When tin dioxide (SnO₂) (I4/m) is calculated with r²SCAN shifted to the HSE06 gap, the long-wavelength refractive index is 1.80, the electronic dielectric constant is 3.23, the RI at 589 nm is 1.83, the optical anisotropy Δn in the long-wavelength limit is 0.074, the birefringence at a wavelength of 589 nm is 0.074 and the Abbe value is 34. Measurements on SnO2 (P42/mnm) find a refractive index of 1.997 (at 589 nm) and an electronic permittivity of 4.05 (average over crystal directions). Measurements on SnO2 (cassiterite, P42/mnm) find a size of the birefringence of 0.1 (single crystal, at 589 nm, natural mineral).
We ran r²SCAN+rVV10 shifted to the HSE06 gap on Bi₃SbS₆ (P2₁/m) and found that its long-wavelength refractive index is 3.41, its electronic dielectric constant is 11.6, its RI at 589 nm is 4.24, its optical anisotropy Δn in the long-wavelength limit is 0.312, its birefringence at a wavelength of 589 nm is 0.920 and its direct-transition absorption onset at α = 1 × 10⁴ cm⁻¹ is 1.74 eV.
When RaAl2Sb2O7 (R32) is calculated with r²SCAN shifted to the HSE06 gap, the long-wavelength refractive index is 1.81, the electronic dielectric constant is 3.27, the RI at 589 nm is 1.85, the optical anisotropy Δn in the long-wavelength limit is 0.077, the birefringence at a wavelength of 589 nm is 0.092 and the Abbe value is 27.
We ran r²SCAN+rVV10 shifted to the HSE06 gap on C4H16Cl4N2O2Pd (P21/c) and found that its long-wavelength refractive index is 1.72, its electronic dielectric constant is 2.94, its RI at 589 nm is 1.75, its optical anisotropy Δn in the long-wavelength limit is 0.079, its birefringence at a wavelength of 589 nm is 0.092 and its Abbe value is 28.
When InCrF3 (P-1) is calculated with r²SCAN+U+rVV10 shifted to the HSE06 gap, the long-wavelength refractive index is 2.53, the electronic dielectric constant is 6.38, the optical anisotropy Δn in the long-wavelength limit is 1.510, the direct-transition absorption onset at α = 1 × 10⁴ cm⁻¹ is 2.11 eV, the calculated absorption onset relative to the band gap is 0.40 eV and the direct-transition absorption onset at α = 10 × 10⁴ cm⁻¹ is 2.11 eV.
When CsHoBeS3 (Cmcm) is calculated with r²SCAN+rVV10 shifted to the HSE06 gap, the long-wavelength refractive index is 2.12, the electronic dielectric constant is 4.51, the RI at 589 nm is 2.20, the optical anisotropy Δn in the long-wavelength limit is 0.087, the birefringence at a wavelength of 589 nm is 0.107 and the Abbe value is 20.
We ran r²SCAN shifted to the HSE06 gap on NaNdP₄O₁₂ (P2₁/c) and found that its long-wavelength refractive index is 1.60, its electronic dielectric constant is 2.55, its RI at 589 nm is 1.61, its optical anisotropy Δn in the long-wavelength limit is 0.033, its birefringence at a wavelength of 589 nm is 0.034 and its Abbe value is 77.
When Mg₄MnN₄ (P1̄) is calculated with r²SCAN shifted to the HSE06 gap, the long-wavelength refractive index is 2.62, the electronic dielectric constant is 6.86, the RI at 589 nm is 2.56, the optical anisotropy Δn in the long-wavelength limit is 0.433, the birefringence at a wavelength of 589 nm is 0.614 and the direct-transition absorption onset at α = 1 × 10⁴ cm⁻¹ is 1.52 eV.
When C₁₃H₁₃N₃O₂S (P1̄) is calculated with r²SCAN+rVV10 shifted to the HSE06 gap, the long-wavelength refractive index is 1.80, the electronic dielectric constant is 3.22, the RI at 589 nm is 1.85, the optical anisotropy Δn in the long-wavelength limit is 0.372, the birefringence at a wavelength of 589 nm is 0.436 and the Abbe value is 18.
When K2Y2HfSe6 (C2/m) is calculated with r²SCAN+rVV10 shifted to the HSE06 gap, the long-wavelength refractive index is 2.36, the electronic dielectric constant is 5.55, the RI at 589 nm is 2.55, the optical anisotropy Δn in the long-wavelength limit is 0.198, the birefringence at a wavelength of 589 nm is 0.295 and the direct-transition absorption onset at α = 1 × 10⁴ cm⁻¹ is 3.22 eV.
When ordered CrSI₀.₅Cl₀.₅ (Pmm2) is calculated with r²SCAN+rVV10 shifted to the HSE06 gap, the long-wavelength refractive index is 2.74, the electronic dielectric constant is 7.52, the RI at 589 nm is 2.98, the optical anisotropy Δn in the long-wavelength limit is 0.468, the birefringence at a wavelength of 589 nm is 0.448 and the direct-transition absorption onset at α = 1 × 10⁴ cm⁻¹ is 1.48 eV.
We ran r²SCAN shifted to the HSE06 gap on ordered Sn₀.₅Si₃.₅N₅ (Pc) and found that its long-wavelength refractive index is 2.07, its electronic dielectric constant is 4.28, its RI at 589 nm is 2.12, its optical anisotropy Δn in the long-wavelength limit is 0.054, its birefringence at a wavelength of 589 nm is 0.064 and its Abbe value is 28.
When K₂Ni₂TeO₆ (C2/m) is calculated with r²SCAN+U shifted to the HSE06 gap, the long-wavelength refractive index is 1.81, the electronic dielectric constant is 3.28, the RI at 589 nm is 1.84, the optical anisotropy Δn in the long-wavelength limit is 0.091, the birefringence at a wavelength of 589 nm is 0.102 and the Abbe value is 38.
We ran r²SCAN shifted to the HSE06 gap + spin-orbit coupling on Sr4BiNTe (Cmcm) and found that its long-wavelength refractive index is 2.67, its electronic dielectric constant is 7.14, its RI at 589 nm is 3.05, its optical anisotropy Δn in the long-wavelength limit is 0.092, its birefringence at a wavelength of 589 nm is 0.067 and its direct-transition absorption onset at α = 1 × 10⁴ cm⁻¹ is 1.41 eV.
When PbBrCl (R-3m) is calculated with r²SCAN+rVV10 shifted to the HSE06 gap, the long-wavelength refractive index is 2.11, the electronic dielectric constant is 4.46, the RI at 589 nm is 2.20, the optical anisotropy Δn in the long-wavelength limit is 0.106, the birefringence at a wavelength of 589 nm is 0.119 and the Abbe value is 18.
When cobalt trifluoride (CoF₃) (C222) is calculated with r²SCAN+U shifted to the HSE06 gap, the long-wavelength refractive index is 1.63, the electronic dielectric constant is 2.66, the RI at 589 nm is 1.68, the optical anisotropy Δn in the long-wavelength limit is 0.048, the birefringence at a wavelength of 589 nm is 0.055 and the Abbe value is 19. Experiment gives CoF3 (R-3c) a refractive index of 1.703 (at 589 nm, middle principal value).
We ran r²SCAN shifted to the HSE06 gap on Tl₂TiGe₃O₉ (P6₃/m) and found that its long-wavelength refractive index is 2.01, its electronic dielectric constant is 4.05, its RI at 589 nm is 2.07, its optical anisotropy Δn in the long-wavelength limit is 0.032, its birefringence at a wavelength of 589 nm is 0.034 and its Abbe value is 23.
When potassium tetrachlorocobaltate (K₂CoCl₄) (P2₁/c) is calculated with r²SCAN+U+rVV10 shifted to the HSE06 gap, the long-wavelength refractive index is 1.63, the electronic dielectric constant is 2.66, the RI at 589 nm is 1.65, the optical anisotropy Δn in the long-wavelength limit is 0.005, the birefringence at a wavelength of 589 nm is 0.005 and the Abbe value is 43.
We ran r²SCAN shifted to the HSE06 gap on KPr(CO₃)₂ (C2/c) and found that its long-wavelength refractive index is 1.63, its electronic dielectric constant is 2.67, its RI at 589 nm is 1.65, its optical anisotropy Δn in the long-wavelength limit is 0.126, its birefringence at a wavelength of 589 nm is 0.132 and its Abbe value is 57.
When Ba₂CrTaS₆ (Fm3̄m) is calculated with r²SCAN shifted to the HSE06 gap, the long-wavelength refractive index is 3.22, the electronic dielectric constant is 10.3, the RI at 589 nm is 4.05, the direct-transition absorption onset at α = 1 × 10⁴ cm⁻¹ is 1.67 eV, the calculated absorption onset relative to the band gap is 0.41 eV and the direct-transition absorption onset at α = 10 × 10⁴ cm⁻¹ is 1.85 eV.
We ran r²SCAN shifted to the HSE06 gap on Rb₃AgSi₄ (Pmmn) and found that its long-wavelength refractive index is 2.73, its electronic dielectric constant is 7.44, its RI at 589 nm is 3.56, its optical anisotropy Δn in the long-wavelength limit is 0.506, its birefringence at a wavelength of 589 nm is 1.467 and its direct-transition absorption onset at α = 1 × 10⁴ cm⁻¹ is 1.94 eV.
We ran r²SCAN+U shifted to the HSE06 gap on Ba₃NiRu₂O₉ (P6₃/mmc) and found that its long-wavelength refractive index is 2.37, its electronic dielectric constant is 5.61, its RI at 589 nm is 2.56, its optical anisotropy Δn in the long-wavelength limit is 0.122, its birefringence at a wavelength of 589 nm is 0.227 and its direct-transition absorption onset at α = 1 × 10⁴ cm⁻¹ is 2.65 eV.
We ran r²SCAN+rVV10 shifted to the HSE06 gap on Fr₂Na₃Cl₅ (Immm) and found that its long-wavelength refractive index is 1.59, its electronic dielectric constant is 2.54, its RI at 589 nm is 1.61, its optical anisotropy Δn in the long-wavelength limit is 0.008, its birefringence at a wavelength of 589 nm is 0.010 and its Abbe value is 48.
We ran r²SCAN+rVV10 shifted to the HSE06 gap on LiAgIn₂Te₄ (I4̄2m) and found that its long-wavelength refractive index is 2.77, its electronic dielectric constant is 7.65, its RI at 589 nm is 3.19, its optical anisotropy Δn in the long-wavelength limit is 0.065, its birefringence at a wavelength of 589 nm is 0.066 and its direct-transition absorption onset at α = 1 × 10⁴ cm⁻¹ is 1.35 eV.
When Ca₂MnTcN₄ (Pmmn) is calculated with r²SCAN shifted to the HSE06 gap, the long-wavelength refractive index is 3.29, the electronic dielectric constant is 10.8, the RI at 589 nm is 3.28, the optical anisotropy Δn in the long-wavelength limit is 0.288, the birefringence at a wavelength of 589 nm is 1.075 and the direct-transition absorption onset at α = 1 × 10⁴ cm⁻¹ is 1.21 eV.
When KTlSb₂O₄ (C2) is calculated with r²SCAN shifted to the HSE06 gap, the long-wavelength refractive index is 2.06, the electronic dielectric constant is 4.24, the RI at 589 nm is 2.15, the optical anisotropy Δn in the long-wavelength limit is 0.176, the birefringence at a wavelength of 589 nm is 0.208 and the Abbe value is 15.
When Rb₆H₄S (Cmcm) is calculated with r²SCAN+rVV10 shifted to the HSE06 gap, the long-wavelength refractive index is 1.70, the electronic dielectric constant is 2.88, the RI at 589 nm is 1.76, the optical anisotropy Δn in the long-wavelength limit is 0.019, the birefringence at a wavelength of 589 nm is 0.028 and the Abbe value is 15.
When ordered Rb₁.₅K₀.₅AgAs (Pm) is calculated with r²SCAN+rVV10 shifted to the HSE06 gap, the long-wavelength refractive index is 2.55, the electronic dielectric constant is 6.50, the RI at 589 nm is 3.19, the optical anisotropy Δn in the long-wavelength limit is 0.387, the birefringence at a wavelength of 589 nm is 0.894 and the direct-transition absorption onset at α = 1 × 10⁴ cm⁻¹ is 2.14 eV.
We ran r²SCAN+rVV10 shifted to the HSE06 gap on C10H18O4Sn2 (P-1) and found that its long-wavelength refractive index is 1.71, its electronic dielectric constant is 2.93, its RI at 589 nm is 1.75, its optical anisotropy Δn in the long-wavelength limit is 0.155, its birefringence at a wavelength of 589 nm is 0.179 and its Abbe value is 27.
When VSeCl (C2/m) is calculated with r²SCAN+rVV10 shifted to the HSE06 gap, the long-wavelength refractive index is 2.67, the electronic dielectric constant is 7.12, the RI at 589 nm is 2.87, the optical anisotropy Δn in the long-wavelength limit is 0.410, the birefringence at a wavelength of 589 nm is 1.156 and the direct-transition absorption onset at α = 1 × 10⁴ cm⁻¹ is 1.68 eV.
When LiAuGa₂Te₄ (I4̄) is calculated with r²SCAN+rVV10 shifted to the HSE06 gap, the long-wavelength refractive index is 3.01, the electronic dielectric constant is 9.08, the RI at 589 nm is 3.73, the optical anisotropy Δn in the long-wavelength limit is 0.029, the birefringence at a wavelength of 589 nm is 0.016 and the direct-transition absorption onset at α = 1 × 10⁴ cm⁻¹ is 1.58 eV.
When C₁₂H₁₆ClN₅O₂S (P1̄) is calculated with r²SCAN+rVV10 shifted to the HSE06 gap, the long-wavelength refractive index is 1.79, the electronic dielectric constant is 3.20, the RI at 589 nm is 1.86, the optical anisotropy Δn in the long-wavelength limit is 0.427, the birefringence at a wavelength of 589 nm is 0.542 and the Abbe value is 13.